When Co2NiPdN (space group P4/mmm) is calculated with r2SCAN, the E_above_hull is 14 meV/atom, the cohesive energy per atom is 4.61 eV per atom, the electronic density of states at the Fermi level N(E_F) is 0.68 per eV per atom, the γ_bare is 8.05 mJ/(mol K²) and the crystallographic density D_x is 9.08 g/cm^3.
When LiYZn2Ge2 (space group P-3m1) is calculated with r2SCAN, the E_above_hull is 0.0 meV/atom, the cohesive energy per atom is 3.28 eV per atom, the electronic density of states at the Fermi level N(E_F) is 0.14 per eV per atom, the γ_bare is 1.92 mJ/(mol K²) and the crystallographic density D_x is 5.85 g/cm^3.
We ran r2SCAN on YAu3Al7 (space group R-3c) and found that its E_above_hull is 0.0 meV/atom, its cohesive energy per atom is 4.16 eV per atom, its electronic density of states at the Fermi level N(E_F) is 0.18 per eV per atom, its γ_bare is 4.6 mJ/(mol K²), its crystallographic density D_x is 7.35 g/cm^3 and its formation energy with SOC is -0.597 eV per atom.
When VCoIrGa (space group F-43m) is calculated with r2SCAN, the E_above_hull is 0.0 meV/atom, the cohesive energy per atom is 5.32 eV per atom, the electronic density of states at the Fermi level N(E_F) is 0.15 per eV per atom, the γ_bare is 1.44 mJ/(mol K²), the crystallographic density D_x is 11.84 g/cm^3 and the formation energy with SOC is -0.471 eV per atom.
When Ni3In2Se2 (space group R-3m) (at 4 GPa) is calculated with PBEsol+DMFT, the Sommerfeld constant is 9.975 mJ/(mol K²).
We ran r2SCAN on WCoIr2 (space group Amm2) and found that its E_above_hull is 36 meV/atom, its cohesive energy per atom is 6.97 eV per atom, its electronic density of states at the Fermi level N(E_F) is 0.50 per eV per atom, its γ_bare is 4.68 mJ/(mol K²), its crystallographic density D_x is 18.98 g/cm^3 and its formation energy with SOC is -0.237 eV per atom.
When Fe5Ge3 (space group C2/c) is calculated with r2SCAN, the E_above_hull is 60 meV/atom, the cohesive energy per atom is 4.37 eV per atom, the electronic density of states at the Fermi level N(E_F) is 0.50 per eV per atom, the γ_bare is 9.36 mJ/(mol K²) and the crystallographic density D_x is 7.90 g/cm^3.
When Ni3Sn (P63/mmc) is measured, the heat capacity is 23.84 cal/(mol K) (300 K). When Ni3Sn (space group P63/mmc) is calculated with r2SCAN, the C_V at 50 K is 22.4 J/(mol K), the C_V at 100 K is 60.4 J/(mol K), the C_V at 200 K is 86.8 J/(mol K), the C_V at 298 K is 93.6 J/(mol K), the C_V at 600 K is 98.0 J/(mol K) and the C_V at 1000 K is 99.2 J/(mol K).
When tau-Hf3Ni20B6 is calculated with r2SCAN, the C_V at 50 K is 102 J/(mol K), the C_V at 100 K is 313 J/(mol K), the C_V at 200 K is 536 J/(mol K), the C_V at 298 K is 621 J/(mol K), the C_V at 600 K is 696 J/(mol K) and the C_V at 1000 K is 713 J/(mol K).
We ran r2SCAN+rVV10 on Ga7Te10 (space group R32) and found that its C_V at 50 K is 189 J/(mol K), its C_V at 100 K is 314 J/(mol K), its C_V at 200 K is 389 J/(mol K), its C_V at 298 K is 408 J/(mol K), its C_V at 600 K is 420 J/(mol K) and its C_V at 1000 K is 423 J/(mol K).
When Fe7Sn (space group I4/mmm) (using the Fe7Ge cell parameters) is calculated with PBEsol+DMFT, the Sommerfeld constant is 147.76 mJ/(mol K²).
When Ca3N4 (space group C2/m) is calculated with r2SCAN, the E_above_hull is 114 meV/atom, the cohesive energy per atom is 4.28 eV per atom, the electronic density of states at the Fermi level N(E_F) is 0.25 per eV per atom, the γ_bare is 4.20 mJ/(mol K²) and the crystallographic density D_x is 2.71 g/cm^3.
We ran r2SCAN+U+rVV10 on nickel(II) perrhenate (NiRe2O8) (space group C2/m) and found that its C_V at 50 K is 51 J/(mol K), its C_V at 100 K is 104 J/(mol K), its C_V at 200 K is 167 J/(mol K), its C_V at 298 K is 199 J/(mol K), its C_V at 600 K is 245 J/(mol K) and its C_V at 1000 K is 262 J/(mol K).
When Sc4GaC2As (space group P-6m2) is calculated with r2SCAN, the E_above_hull is 105 meV/atom, the cohesive energy per atom is 5.43 eV per atom, the electronic density of states at the Fermi level N(E_F) is 0.25 per eV per atom, the γ_bare is 4.80 mJ/(mol K²) and the crystallographic density D_x is 4.32 g/cm^3.
Experimentally, unstrained Nb2AlC (MAX phase, P63/mmc) has a Sommerfeld coefficient of 6 mJ/(mol K²) (low-temperature heat capacity). We ran PBEsol+DMFT on Nb2AlC (space group R-3m) (+3% biaxial strain in the (0001) plane) and found that its Sommerfeld constant is 4.964 mJ/(mol K²).
We ran PBEsol+DMFT on TiWS2Te2 (space group P-6m2) and found that its Sommerfeld constant is 7.338 mJ/(mol K²).
We ran r2SCAN on LaIn2Sn2 (space group Cmcm) and found that its E_above_hull is 82 meV/atom, its cohesive energy per atom is 3.45 eV per atom, its electronic density of states at the Fermi level N(E_F) is 0.60 per eV per atom, its γ_bare is 7.10 mJ/(mol K²), its crystallographic density D_x is 7.35 g/cm^3 and its formation energy with SOC is -0.402 eV per atom.
When a (10-10) film of Y6MnSn2 (about 14 Å thick (on the ordered crystal's own axes), with Ge for the outermost Sn) is calculated with PBEsol+DMFT, the Sommerfeld constant is 25.902 mJ/(mol K²).
We ran PBEsol on InAl4As3P2 (space group Imm2) and found that its softest optical mode frequency at q = 0 (negative if unstable) is 52.86 cm⁻¹, its direction-averaged CLTE at 300 K is 2.878 ppm/°C, its average Grüneisen parameter at 300 K is 0.402, its C_p at 300 K is 219.4 J/(mol K) and its entropy at 298.15 K is 282.0 J/(mol K).
We ran PBEsol+DMFT on TiTaRe2 (space group Pmmm) and found that its Sommerfeld constant is 4.668 mJ/(mol K²).
As measured, Ti2GeC (P63/mmc) has a Sommerfeld coefficient of 4.8 mJ/(mol K²) (at low temperatures, from the heat capacity) and a density of 5.68 g/cm³ (theoretical density from lattice parameters). When Ti2GeC MAX phase (space group P63/mmc) is calculated with r2SCAN, the E_above_hull is 0.0 meV/atom, the cohesive energy per atom is 6.10 eV per atom, the electronic density of states at the Fermi level N(E_F) is 0.39 per eV per atom, the γ_bare is 3.72 mJ/(mol K²) and the crystallographic density D_x is 5.63 g/cm^3.
When Zr2NbAg (space group P4/mmm) is calculated with r2SCAN, the E_above_hull is 66 meV/atom, the cohesive energy per atom is 5.18 eV per atom, the electronic density of states at the Fermi level N(E_F) is 0.97 per eV per atom, the γ_bare is 9.16 mJ/(mol K²) and the crystallographic density D_x is 7.85 g/cm^3.
When Zr5AgIn3 (space group P63/mcm) is calculated with r2SCAN, the E_above_hull is 30 meV/atom, the cohesive energy per atom is 4.59 eV per atom, the electronic density of states at the Fermi level N(E_F) is 0.94 per eV per atom, the γ_bare is 19.89 mJ/(mol K²) and the crystallographic density D_x is 7.64 g/cm^3.
When SrAuCrTe3 (space group P21/m) is calculated with r2SCAN+rVV10, the E_above_hull is 85 meV/atom, the cohesive energy per atom is 3.64 eV per atom, the electronic density of states at the Fermi level N(E_F) is 0.05 per eV per atom, the γ_bare is 0.72 mJ/(mol K²), the crystallographic density D_x is 7.31 g/cm^3 and the formation energy with SOC is -0.792 eV per atom.